First-principles data

Q: What does DFT-r2SCAN give for In5Bi3S12 in #12?
A: The bulk modulus is 46 GPa.

Task: estimate the DFT-r2SCAN result for Ga2V3N in #213.
Answer: rms displacement along one axis at 0 K (V) 0.039 Å, rms displacement along one axis at 0 K (Ga) 0.037 Å and rms displacement along one axis at 0 K (N) 0.051 Å

Task: estimate the DFT-r2SCAN result for Pu2BaLiN4 in #63.
Answer: nearest neighbours (Li–N) 1.98 Å, nearest neighbours (Pu–N) 2.22 Å and nearest neighbours (Ba–N) 2.81 Å

Task: estimate the DFT-r2SCAN result for brownmillerite In2Sr2O5 in #46.
Answer: lattice constant a 15.89 Å, lattice constant b 6.079 Å, lattice constant c 5.846 Å, density 5.702 g/cm³, mean distance to the nearest neighbour 2.169 Å and shortest distance from In to its first shell of neighbours 2.030 Å
Measurements on it find a = 15.84, b = 6.049, c = 5.81 Å (diffraction, on the paper's own axes).

Q: What does DFT-r2SCAN give for V3Ta2Si in #194?
A: The spread of the superconducting gap over the Fermi surface in r2SCAN is 36 %, the coherence length without defects in r2SCAN is 21 nm, the London penetration depth without defects in r2SCAN is 78 nm, the product of λ and the phonons' mean square energy is 463.7 meV² and the logarithmic mean energy of the phonons that couple in r2SCAN is 19.2 meV.

Task: estimate the DFT-r2SCAN result for Hf4C3 in R-3m.
Answer: interband ε2 (0.5 eV) 27, interband ε2 (0.75 eV) 30, interband ε2 (1 eV) 24, interband ε2 (1.25 eV) 21, interband ε2 (1.5 eV) 17 and interband ε2 (2 eV) 16

Task: estimate the r2SCAN+rVV10 shifted to the HSE06 gap result for C14H10F2N2O2 in #14.
Answer: refractive index at 589 nm (at 38° from c) 1.64, refractive index at 589 nm (at 41° from a) 1.96 and refractive index at 589 nm (along b) 2.01

Q: What does DFT-r2SCAN give for In8CuSc2 in #123?
A: The reflectance (450 nm) is 66 %, the reflectance (550 nm) is 66 %, the reflectance (633 nm) is 69 % and the reflectance (650 nm) is 69 %.

Task: estimate the DFT-r2SCAN result for ZnCa12Sr3 in #123.
Answer: interband ε2 (0.5 eV) 53, interband ε2 (0.75 eV) 27, interband ε2 (1 eV) 19, interband ε2 (1.25 eV) 17, interband ε2 (1.5 eV) 10 and interband ε2 (2 eV) 4.2

Task: estimate the DFT-r2SCAN result for a neutral vacant Ir site (VIr) in Ir2YSi2 in #139 (iridium-rich environment).
Answer: formation energy 2.39 eV

Q: What does WC give for WNb in Cmmm?
A: The density of states within about 0.2 eV of the Fermi level is 0.643 states/eV per atom and the mean Fermi velocity is 7.336 10⁵ m/s.

Task: estimate the HSE12 result for CdSnO3 in P21/m (-2.25% uniaxial strain along [010]).
Answer: computed smallest direct gap 2.911 eV
In the lab, unstrained CdSnO3 (Pnma) shows an optical gap of 3.0 eV (at an unstated temperature).

Task: estimate the DFT-r2SCAN result for the (001) facet of InAu in #63 (8.5 Å thick layer).
Answer: surface energy 0.84 J/m2

Task: estimate the DFT-r2SCAN result for Cd3Sm4 in #139.
Answer: shear modulus 25 GPa and Young's modulus 63 GPa

Task: estimate the PET-OMat-S (machine-learned potential) result for Zn2Pt4MgGe in #123.
Answer: elastic constant C44 50.35 GPa and Poisson's ratio (Hill average) 0.348

Task: estimate the DFT-PBEsol result for Mn2SiGe3 in #38 (remark: not the ground state).
Answer: density of states within about 0.4 eV of the Fermi level 0.424 states/eV per atom, spin polarisation near the Fermi level 55.77 %, largest spin moment on one atom 1.129 μB, magnetocrystalline anisotropy (positive for an easy axis) 0.014 meV/atom, magnetocrystalline anisotropy per volume (positive for an easy axis) 0.179 MJ/m³ and orbital moment of the most magnetic element 0.007 μB

Task: estimate the DFT-HSE06 result for InRaIO6 in #149.
Answer: computed least direct gap 3.97 eV, computed band gap with spin-orbit coupling 3.85 eV and computed least direct gap with spin-orbit coupling 3.92 eV

Task: estimate the DFT-r2SCAN result for ZnMg2SbAs in #156.
Answer: formation energy -0.48 eV/atom

Task: estimate the DFT-r2SCAN result for Sn4In3AgBa2 in #115.
Answer: colour CIELAB (L*) 80, colour CIELAB (a*) 2, colour CIELAB (b*) -2 and colour CIELAB (C*) 2

Task: estimate the DFT-r2SCAN result for the Mössbauer hyperfine parameters of 119Sn in Sn2ZnIrSr in #129.
Answer: mean isomer shift against CaSnO3 or SnO2 1.73 mm/s

Task: estimate the DFT-HSE06 result for Zr replacing Sc (ZrSc) in GaScSr2S5 in #36 (remark: further charges may be stable).
Answer: transition level above valence band (+1/0) 2.43 eV and transition level below conduction band (+1/0) 0.50 eV

Task: estimate the r2SCAN + SOC result for p-type conduction in RhAgSe2 in #166 (remark: The undoped crystal's own electrons and holes change the coefficient by 10 μV/K or more up to 10¹⁸ per cm³ at 300 K, up to 10²⁰ at 600 K and up to 10²⁰ at 900 K, and the second set's often at heavier doping and lower temperature too. Those values, of which some even have their sign reversed, hang on the gap, and on giving electrons and holes the same relaxation time. r2SCAN usually makes a gap too narrow. HSE06 gives these bands a gap of 0.70 eV).
Answer: Seebeck coefficient at 600 K (doping 1e+18 per cm³) -280 μV/K, Seebeck coefficient at 600 K (doping 1e+19 per cm³) -99 μV/K, Seebeck coefficient at 600 K (doping 1e+20 per cm³) 285 μV/K and Seebeck coefficient at 600 K (doping 1e+21 per cm³) 126 μV/K

Task: estimate the DFT-r2SCAN result for CuRh2Ta in #225.
Answer: states at Fermi level with spin-orbit coupling 0.22 per eV per atom and cohesive energy with spin-orbit coupling 5.98 eV/atom

Q: What does DFT-r2SCAN give for Rh3Li2NaTe6 in #148 (remark: doubtful: the gap is so narrow that the bands may be inverted)?
A: The electron effective mass is 0.23 m_e.